{"formula": "AlB2-type YB2", "xc": "PBEsol", "mean linear thermal expansion coefficient at 300 K [10⁻⁶/K]": 5.933, "thermal expansion coefficient across the c axis at 300 K [10⁻⁶/K]": 5.203, "thermal expansion coefficient along the c axis at 300 K [10⁻⁶/K]": 7.391, "mean Grüneisen parameter at 300 K": 1.207, "heat capacity at constant pressure at 300 K [J/(mol K)]": 54.81, "entropy at 298.15 K [J/(mol K)]": 46.20, "observed": "linear thermal expansion coefficient 9.4 10⁻⁶/K (in the basal plane, 300 to 900 K), linear thermal expansion coefficient 8.5 10⁻⁶/K (along c, 300 to 900 K)"}
{"formula": "orthorhombic La2Nb3Ge4", "sg": "Pnma, orthorhombic", "case": "element: Ge", "xc": "a learned potential, harmonic, at constant volume, on a structure that the potential relaxed and DFT didn't", "harmonic heat capacity at 298 K by a learned potential [J/(mol K)]": 211.5}
{"formula": "ScCuAs2", "sg": "P4/nmm", "xc": "a learned potential, harmonic, at constant volume, on a structure that the potential relaxed and DFT didn't", "harmonic heat capacity at 298 K by a learned potential [J/(mol K)]": 94.4}
{"formula": "tetragonal Mg2Rh", "sg": "I4/mmm, tetragonal", "xc": "PBEsol, quasi-harmonic to first order, at constant pressure, with the electrons' part, if any", "heat capacity at constant pressure at 300 K by PBEsol [J/(mol K)]": 69.6}
{"formula": "rhombohedral Li5Ga2", "sg": "R-3m, rhombohedral", "xc": "r2SCAN, harmonic, at constant volume", "harmonic heat capacity at 298 K by r2SCAN [J/(mol K)]": 152.6}
{"formula": "orthorhombic RbBa3As2H", "sg": "Imm2, orthorhombic", "case": "element: Ba", "xc": "PET-MAD, harmonic (on a structure that the potential relaxed and DFT didn't)", "ratio of the lowest phonon gap's upper edge to its lower (1 if there is no gap) by a learned potential": 3.2, "zero-point energy by a learned potential [meV per atom]": 35.1, "vibrational entropy at 298 K by a learned potential [J/(mol K)]": 307.3, "harmonic heat capacity at 298 K by a learned potential [J/(mol K)]": 155.4, "mean frequency of Ba's vibrations by a learned potential [cm⁻¹]": 70, "root-mean-square displacement of Ba along one axis at 298 K by a learned potential [Å]": 0.148}
{"formula": "cubic Ca3AsCl3", "sg": "Pm-3m, cubic", "xc": "PBEsol, harmonic", "ratio of the lowest phonon gap's upper edge to its lower (1 if there is no gap) by PBEsol": 1.07, "zero-point energy by PBEsol [meV per atom]": 27.8, "vibrational entropy at 298 K by PBEsol [J/(mol K)]": 252.7}
{"formula": "tetragonal YAu2", "sg": "I4/mmm, tetragonal", "xc": "PBEsol", "entropy at 298.15 K [J/(mol K)]": 136.29}
{"formula": "tetragonal NdAlSi", "sg": "I41md, tetragonal", "xc": "PBEsol, quasi-harmonic to first order, at constant pressure", "heat capacity at constant pressure at 300 K by PBEsol [J/(mol K)]": 68.1}
{"formula": "Cs3Li2Cl5", "sg": "P-4m2", "xc": "r2SCAN+rVV10, harmonic", "ratio of the lowest phonon gap's upper edge to its lower (1 if there is no gap) by r2SCAN": 1.44, "zero-point energy by r2SCAN [meV per atom]": 27.1, "vibrational entropy at 298 K by r2SCAN [J/(mol K)]": 404, "harmonic heat capacity at 298 K by r2SCAN [J/(mol K)]": 235}
{"formula": "monoclinic Al3B4N", "sg": "Cm, monoclinic", "xc": "PBEsol, quasi-harmonic to first order, at constant pressure", "heat capacity at constant pressure at 300 K by PBEsol [J/(mol K)]": 124.8}
{"formula": "orthorhombic Lu2NiBeB8", "sg": "Amm2, orthorhombic", "xc": "PBEsol, quasi-harmonic to first order, at constant pressure, with the electrons' part, if any", "heat capacity at constant pressure at 300 K by PBEsol [J/(mol K)]": 199}
{"formula": "α-B", "sg": "R-3m, rhombohedral", "xc": "PBEsol", "lowest optical phonon at the zone centre (negative if imaginary) [cm⁻¹]": 489.1, "mean linear thermal expansion coefficient at 300 K [10⁻⁶/K]": 3.408, "thermal expansion coefficient across the c axis at 300 K [10⁻⁶/K]": 3.643, "thermal expansion coefficient along the c axis at 300 K [10⁻⁶/K]": 2.938, "mean Grüneisen parameter at 300 K": 0.881, "heat capacity at constant pressure at 300 K [J/(mol K)]": 10.95, "observed": "B (phase not stated): linear thermal expansion coefficient 5 10⁻⁶/K (296 K, boron fibre, density 2.4 g/cm3), heat capacity 11.4 J/(mol K) (273 to 373 K, mean over 0 to 100 C); B (β, R-3m): linear thermal expansion coefficient 5 10⁻⁶/K (273 to 373 K); B (β, rhombohedral, R-3m): Grüneisen parameter 1 (high-temperature value, thermal expansion)"}
{"formula": "antiperovskite Ca3NBi", "xc": "PBEsol", "lowest optical phonon at the zone centre (negative if imaginary) [cm⁻¹]": 101.1, "mean linear thermal expansion coefficient at 300 K [10⁻⁶/K]": 13.13, "mean Grüneisen parameter at 300 K": 1.399, "heat capacity at constant pressure at 300 K [J/(mol K)]": 116.00, "entropy at 298.15 K [J/(mol K)]": 158.95}
{"formula": "orthorhombic ZrIrSn", "sg": "Pnma, orthorhombic", "case": "element: Sn", "xc": "a learned potential, harmonic, on a structure that the potential relaxed and DFT didn't", "ratio of the lowest phonon gap's upper edge to its lower (1 if there is no gap) by a learned potential": 1, "zero-point energy by a learned potential [meV per atom]": 25.6, "vibrational entropy at 298 K by a learned potential [J/(mol K)]": 114.0, "mean frequency of Sn's vibrations by a learned potential [cm⁻¹]": 156, "root-mean-square displacement of Sn along one axis at 298 K by a learned potential [Å]": 0.078}
{"formula": "rutile ZnF2", "xc": "PET-MAD corrected by r2SCAN, by thermodynamic integration", "melting point [K]": 1140, "heat of fusion by a potential corrected by DFT [kJ/mol]": 41.4, "change of volume on melting by a potential corrected by DFT [%]": 17.0, "observed": "melting point 872 °C (tetragonal)"}
{"formula": "hexagonal Th5SiBi3", "sg": "P63/mcm, hexagonal", "xc": "PBEsol, quasi-harmonic to first order, at constant pressure, with the electrons' part, if any", "heat capacity at constant pressure at 300 K by PBEsol [J/(mol K)]": 225.9}
{"formula": "tetragonal Li2Hg2In", "sg": "P4/mbm, tetragonal", "xc": "a learned potential, harmonic, on a structure that the potential relaxed and DFT didn't", "ratio of the lowest phonon gap's upper edge to its lower (1 if there is no gap) by a learned potential": 1.87, "zero-point energy by a learned potential [meV per atom]": 28.1, "vibrational entropy at 298 K by a learned potential [J/(mol K)]": 211.5}
{"formula": "L12 PtCu3", "case": "at 3 GPa", "xc": "PET-OMAD-S (machine-learned potential)", "lowest optical phonon at the zone centre (negative if imaginary) [cm⁻¹]": 137.6, "mean linear thermal expansion coefficient at 300 K [10⁻⁶/K]": 11.61, "mean Grüneisen parameter at 300 K": 2.066, "heat capacity at constant pressure at 300 K [J/(mol K)]": 96.52, "entropy at 298.15 K [J/(mol K)]": 135.92}
{"formula": "hexagonal Zr5Si3C", "sg": "P63/mcm, hexagonal", "xc": "PBEsol, quasi-harmonic to first order, at constant pressure, with the electrons' part, if any", "heat capacity at constant pressure at 300 K by PBEsol [J/(mol K)]": 201.6}
{"formula": "Sc4MgRh6Ge6", "sg": "Im-3m", "xc": "PET-OMAD, quasi-harmonic to first order, at constant pressure, on a structure that the potential relaxed and DFT didn't", "heat capacity at constant pressure at 300 K by a learned potential [J/(mol K)]": 405}
{"formula": "rhombohedral CuS", "sg": "R-3m, rhombohedral", "xc": "PET-MAD, harmonic, at constant volume, on a structure that the potential relaxed and DFT didn't", "harmonic heat capacity at 298 K by a learned potential [J/(mol K)]": 45.2, "observed": "CuS (P63/mmc): heat capacity 47.8 J/(mol K) (298 K)"}
{"formula": "rock-salt LaP", "sg": "Fm-3m", "case": "at 8 GPa", "xc": "PBEsol", "mean linear thermal expansion coefficient at 300 K [10⁻⁶/K]": 5.612, "mean Grüneisen parameter at 300 K": 1.145, "heat capacity at constant pressure at 300 K [J/(mol K)]": 46.84, "entropy at 298.15 K [J/(mol K)]": 62.00, "observed": "LaP (Fm-3m) at ambient pressure: heat capacity 44.36 J/(mol K) (single crystal, 300 K, relaxation calorimetry)"}
{"formula": "B1 KF", "xc": "PBE", "mean linear thermal expansion coefficient at 300 K [10⁻⁶/K]": 35.92, "mean Grüneisen parameter at 300 K": 1.616, "heat capacity at constant pressure at 300 K [J/(mol K)]": 49.96, "entropy at 298.15 K [J/(mol K)]": 68.86, "observed": "linear thermal expansion coefficient 30 10⁻⁶/K, Grüneisen parameter 1.48 (expansion), heat capacity 49.04 J/(mol K) (298 K), standard entropy 66.57 J/(mol K) (298 K)"}